{"compound": "Al2PAs", "space_group": "P-4m2", "system": "at 2 gigapascals", "method": "LDA", "calculated E_gap [eV]": 1.05}
{"compound": "NaBa2WO4N", "space_group": "P4mm", "method": "r2SCAN", "calculated E_gap [eV]": 1.86}
{"compound": "ytterbium(III) sulfide", "space_group": "Pnma", "method": "r2SCAN", "calculated E_gap [eV]": 0.00, "experiment": "Yb2S3 (cubic): band gap 2.38 eV"}
{"compound": "C6H26N4O10S2", "space_group": "P-1", "method": "HSE06", "calculated E_gap [eV]": 7.46}
{"compound": "Ca3Fe2W2O12", "space_group": "R3m", "method": "HSE06", "calculated E_gap [eV]": 2.96}
{"compound": "LaTaAsO", "space_group": "P4/nmm", "method": "HSE06", "calculated E_gap [eV]": 0.00}
{"compound": "NbPt6Ag", "space_group": "P4/mmm", "method": "r2SCAN", "calculated E_gap [eV]": 0.00}
{"compound": "Tl4SnS3", "space_group": "Cc", "method": "r2SCAN+rVV10", "calculated E_gap [eV]": 0.92}
{"compound": "Ag7TaS6", "space_group": "Pc", "method": "HSE06", "calculated E_gap [eV]": 1.69}
{"compound": "Ca2PtPd", "space_group": "Fm-3m", "method": "HSEsol", "calculated E_gap [eV]": 0.00}
{"compound": "FrEuCl3", "space_group": "I4/mcm", "method": "HSE06", "calculated E_gap [eV]": 2.93}
{"compound": "Mg3CdO4", "space_group": "Pmn21", "method": "HSE06", "calculated E_gap [eV]": 3.72}
{"compound": "Ni2GaAl", "space_group": "Fm-3m", "method": "LDA (VWN)", "calculated E_gap [eV]": 0.00}
{"compound": "Hg2ZnS3", "space_group": "Cmc21", "method": "an optimally tuned hybrid with spin-orbit coupling", "calculated E_gap [eV]": 1.41}
{"compound": "Cu3Ta14S24", "space_group": "P1", "method": "r2SCAN", "calculated E_gap [eV]": 0.00}
{"compound": "In2Ga3P3Sb2", "space_group": "R3m", "method": "r2SCAN+SOC", "calculated E_gap [eV]": 0.00}
{"compound": "Ti5WGe2Si2", "space_group": "Cmmm", "system": "(100)-oriented surface, 3.5 Å thick layer", "method": "HSE06", "calculated E_gap [eV]": 0.00}
{"compound": "Y6P3TeS2", "space_group": "C2/m", "method": "r2SCAN", "calculated E_gap [eV]": 0.00}
{"compound": "V4Rh", "space_group": "C2/m", "method": "BEEF-vdW", "calculated E_gap [eV]": 0.00}
{"compound": "MoSTe", "space_group": "R3m", "system": "+2% biaxial strain parallel to (0001)", "method": "GW (G0W0@r2SCAN)", "calculated E_gap [eV]": 0.69}
{"compound": "ScRhSe", "space_group": "F-43m", "method": "r2SCAN", "calculated E_gap [eV]": 0.00}
{"compound": "Cs2Ru(NO)(C2O4)Cl3", "space_group": "P-1", "method": "HSE06", "calculated E_gap [eV]": 3.32}
{"compound": "β-NaFeO2-type lithium gallium selenide", "method": "B3LYP", "calculated E_gap [eV]": 3.25, "experiment": "band gap 3.13 eV (295 K, optical transmittance)"}
{"compound": "Li3Ti5Co3Ni2Ge5", "space_group": "C2", "method": "HSE06", "calculated E_gap [eV]": 1.36}